First-principles data

Compound & Space group & System & Method & Result & experiment \\
\hline
Mg$_3$Hg$_5$S$_6$Se$_2$ & P3m1 & - & HSE06 & calculated lowest direct bandgap 0.608 eV & - \\
RhSbS & P213 & (001) surface, 12.0 Å film & sX-LDA & calculated lowest direct bandgap 0.669 eV & - \\
BaLaNO & R3m & -1.6% isotropic strain within the (0001) plane & r²SCAN+rVV10 & calculated lowest direct bandgap 1.054 eV & - \\
AlBN2 & P-4m2 & +3% biaxial strain in the (110) plane & GLLB-SC & calculated lowest direct bandgap 5.199 eV & - \\
B$_7$NAs$_6$ & I-4m2 & - & HSE06 & calculated lowest direct bandgap 0.937 eV; harmonic mean of the directional hole effective masses 0.262 m₀ & - \\
C$_6$H$_2$F$_2$N$_2$O & P2$_1$2$_1$2$_1$ & - & DD-r²SCANH & calculated lowest direct bandgap 5.028 eV & - \\
wolframite InTaO4 & P2/c & +2.25% shear strain between [100] and [010] & HSE06@PBE & calculated lowest direct bandgap 5.627 eV & - \\
CsYSeTe & R3m & - & PBEsol & calculated lowest direct bandgap 1.935 eV & - \\
PbClI & P3m1 & - & HSE06 & calculated lowest direct bandgap 3.455 eV & - \\
Sr$_3$Al$_2$As$_3$P & C2 & +2.4% [100] uniaxial strain, lateral dimensions fixed & r²SCANh & calculated lowest direct bandgap 2.021 eV & - \\
MgSe & R3m & - & HSE06 & calculated lowest direct bandgap 3.652 eV & MgSe (zinc blende, F-43m): band gap 4.05 eV (300 K) \\
SrGeS$_2$ & Pm & - & HSE06 & calculated lowest direct bandgap 1.377 eV & - \\
CaGa$_2$Se$_2$Te$_2$ & C2 & - & HSE06 & calculated lowest direct bandgap 2.740 eV & - \\
MgZn$_4$S$_2$Se$_3$ & R3m & - & GW (G0W0@r²SCAN) & calculated lowest direct bandgap 2.958 eV & - \\
YHBrI & P6$_3$mc & - & evGW@r²SCAN & calculated lowest direct bandgap 5.645 eV & - \\
Be2Zn4S5Se & P3m1 & - & r2SCAN & calculated lowest direct bandgap 2.542 eV & - \\
SnSiO$_4$ & P-42$_1$m & - & LDA & calculated lowest direct bandgap 2.110 eV & - \\
Ba$_3$Sr$_3$P$_3$ICl$_2$ & Cm & -2.4% isotropic strain within the (001) plane & r2SCAN & calculated lowest direct bandgap 1.591 eV & - \\
Cs$_3$AsO$_4$ & P6$_3$ & with the lattice vectors of Tl$_3$AsO$_4$ & DD-PBE0+SOC & calculated lowest direct bandgap 6.138 eV & - \\
LaMoN$_3$ & Ama2 & with the lattice vectors of YMoN$_3$ & GW (G0W0@r²SCAN) & calculated lowest direct bandgap 2.318 eV; median optical transition energy 6.200 eV & - \\
TiGeO4 & I-4m2 & - & PBEsol+SOC & calculated lowest direct bandgap 2.599 eV & - \\
Ba$_3$GeSe$_5$ & I4/mcm & - & PBEsol & calculated lowest direct bandgap 0.769 eV & - \\
Cd$_2$Sn$_2$S$_3$Se & R3m & - & TPSSh & calculated lowest direct bandgap 0.564 eV & - \\
anatase HfO$_2$ & I4$_1$/amd & at p = 12 GPa & r²SCAN0 & calculated lowest direct bandgap 7.651 eV & HfO2 (monoclinic, P21/c) at ambient pressure: smallest direct gap 5.61 eV (powder, 300 K, diffuse reflectance) \\
Ta$_2$O$_5$ & C2/m & +2.4% strain applied along the [100] axis & mTASK & calculated lowest direct bandgap 4.562 eV & unstrained Ta2O5 (Amm2): band gap 4.0 eV (powder, diffuse reflectance) \\
LiNO2 & Imm2 & - & LDA & calculated lowest direct bandgap 2.034 eV & - \\
NaPbCl$_3$ & Pm & - & HISS & calculated lowest direct bandgap 5.066 eV & - \\